Calculated properties

Y4SbS3 (I4/mmm) by r2SCAN meta-GGA -> lattice constant a 5.746 Å, lattice constant c 11.39 Å, density ρ 5.066 g/cm^3, mean nearest-neighbour (NN) spacing 2.804 Å
Tl2GeSe3 (P-1), -1.5% biaxial strain parallel to (001) by r2SCAN meta-GGA -> lattice constant a 6.889 Å, b-axis length 6.962 Å, lattice constant c 8.914 Å, density ρ 6.664 g/cm^3, mean nearest-neighbour (NN) spacing 2.610 Å, distance from germanium to the closest atom in its first coordination shell 2.316 Å; vs experiment: Tl2GeSe3 (P-1): a = 6.925, b = 6.934, c = 8.771 Å (X-ray diffraction, on the paper's own axes); unstrained Tl2GeSe3 (triclinic, P-1): density 6.81 g/cm³ (X-ray density)
Y4CBi2 (Fmmm) by r2SCAN meta-GGA -> lattice constant a 6.852 Å, b-axis length 6.853 Å, lattice constant c 15.95 Å, density ρ 6.969 g/cm^3, mean nearest-neighbour (NN) spacing 2.661 Å, mean Bi–neighbor distance (9 nearest neighbors) 3.366 Å
Ca5Ge3 (I4/mcm) by r2SCAN meta-GGA -> lattice constant a 7.690 Å, lattice constant c 14.81 Å; vs experiment: a = 7.74, c = 14.66 Å (Cr5B3 type, single crystal)